r²SCAN+U+rVV10 gives tetragonal VOF3 (P-421m) a net magnetic moment of 0.0 μB per atom.
r²SCAN+rVV10 predicts that tetragonal Fr2PdF5 (P4/mmm) has a density of states within about 0.2 eV of the Fermi level of 0.073 states/eV per atom.
r2SCAN predicts that orthorhombic Sc6Mg5Ga (Cmmm) has a formation energy of -0.1 eV per atom.
r2SCAN predicts that tetragonal V5SiB2 (I4/mcm) has a bulk modulus of 240 GPa.
Experimentally, CdS (P63mc) has a formation enthalpy of -162 kJ/mol (α (hexagonal), 298 K). PBE predicts that wurtzite CdS (P63mc) has a formation energy of -0.7 eV per atom.
r²SCAN + spin-orbit coupling predicts that free carriers (electrons) in tetragonal BaGe2As2 (P42mc) (remark: The undoped crystal's own electrons and holes change the coefficient by 10 μV/K or more up to 10¹⁸ per cm³ at 600 K and up to 10¹⁹ at 900 K, and the second set's often at heavier doping and lower temperature too. Those values hang on the gap, and on giving electrons and holes the same relaxation time. r2SCAN usually makes a gap too narrow. HSE06 gives these bands a gap of 0.69 eV) has a highest power factor over relaxation time (300 K) of 10 ×10¹⁰ W/(m K² s), a highest power factor over relaxation time (600 K) of 26 ×10¹⁰ W/(m K² s) and a highest power factor over relaxation time (900 K) of 38 ×10¹⁰ W/(m K² s).
r²SCAN+rVV10 predicts that monoclinic Ba2Cu2ThSe5 (C2/m) has a nearest neighbours (Cu–Se) of 2.43 Å, a nearest neighbours (Th–Se) of 2.88 Å and a nearest neighbours (Ba–Se) of 3.18 Å.
r2SCAN predicts that hexagonal La10Ge3Bi3 (P-62m) has a states at Fermi level with spin-orbit coupling of 0.65 per eV per atom.
r2SCAN predicts that orthorhombic SrB2Se6 (Cmc21) has a Frohlich binding (hole) of 47 meV and a Frohlich binding (electron) of 32 meV.
r2SCAN gives orthorhombic LaMg5Cu2 (Immm) a reflectance (450 nm) of 57 %, a reflectance (550 nm) of 72 %, a reflectance (633 nm) of 74 % and a reflectance (650 nm) of 74 %.
r²SCAN+rVV10 gives monoclinic SiTe2 (P21/c) a mean Bader basin volume (Si) of 16.0 Å³ and a mean Bader basin volume (Te) of 42.5 Å³.
r²SCAN+U predicts that orthorhombic Co4(SeO3)3Cl2 (Pnma) has a volume of 16 Å³ per atom.
HSE06 gives Hg vacancy in HgZn2S3 (Fdd2) a transition level above valence band (+2/0) of 0.49 eV, a transition level below conduction band (+2/0) of 1.61 eV, a transition level above valence band (0/-2) of 0.86 eV and a transition level below conduction band (0/-2) of 1.25 eV.
r2SCAN predicts that hexagonal Hf3Zr3FeSn2 (P-62m) has a states at Fermi level with spin-orbit coupling of 0.82 per eV per atom.
HSE06 gives the (100) surface of orthorhombic As2S5 (Fdd2) (terminated by S (out of AsS) over As (out of AsS) and S, from the bulk band edges) a surface electron affinity of 3.5 eV.
r²SCAN shifted to the HSE06 gap predicts that monoclinic Ag4HgSi2S7 (Cc) has a refractive index at 589 nm (at 31° from c) of 2.62, a refractive index at 589 nm (along b) of 2.65 and a refractive index at 589 nm (at 33° from a) of 2.76.
r²SCAN-L gives orthorhombic ScTi3Si2 (Fmm2) a computed band gap of 0.0 eV.
r2SCAN predicts that Y3ZnN (Pm-3m) has a field gradient Vzz (Y) of -15.1 ×10²¹ V/m², a field gradient's asymmetry (Y) of 0.00, a field gradient Vzz (Zn) of 0.00 ×10²¹ V/m² and a field gradient Vzz (N) of 0.00 ×10²¹ V/m².
When unstrained WS2 (P63/mmc) is measured, the highest zone-centre phonon is 438.3 cm⁻¹ (powder, 300 K, infrared reflectance). GFN1-xTB (tight binding) predicts that rhombohedral WS2 (+3% shear deformation between [1-100] and [11-20]) (remark: without LO-TO splitting) has a highest zone-center phonon frequency of 445 cm⁻¹.
r2SCAN gives tetragonal LaRhAg2 (I4/mmm) a bulk modulus of 96 GPa.
r2SCAN predicts that tetragonal Ca3ZnON2 (P4/mmm) (at 300 kelvin) has a lattice thermal conductivity within one 100 nm grain (a) of 6.0 W/(m K), a lattice thermal conductivity within one 100 nm grain (b) of 6.0 W/(m K) and a lattice thermal conductivity within one 100 nm grain (c) of 6.3 W/(m K).
r2SCAN gives cubic ordered Hf0.5Ti0.5Fe2 (F-43m) an interband ε2 (3 eV) of 17 and an interband ε2 (5 eV) of 10.
r2SCAN predicts that triclinic AgBi6O4(PO4)4 (P-1) has a sizes of spin moments (with spin-orbit coupling, Ag) of 0.46 μB and a net spin moment (with spin-orbit coupling) of 0.99 μB per formula unit.
Experiment gives BiI3 (R-3) a volume of 42.23 Å³/atom (diffraction). r²SCAN+rVV10 gives trigonal BiI3 (P-31m) a volume of 43 Å³ per atom.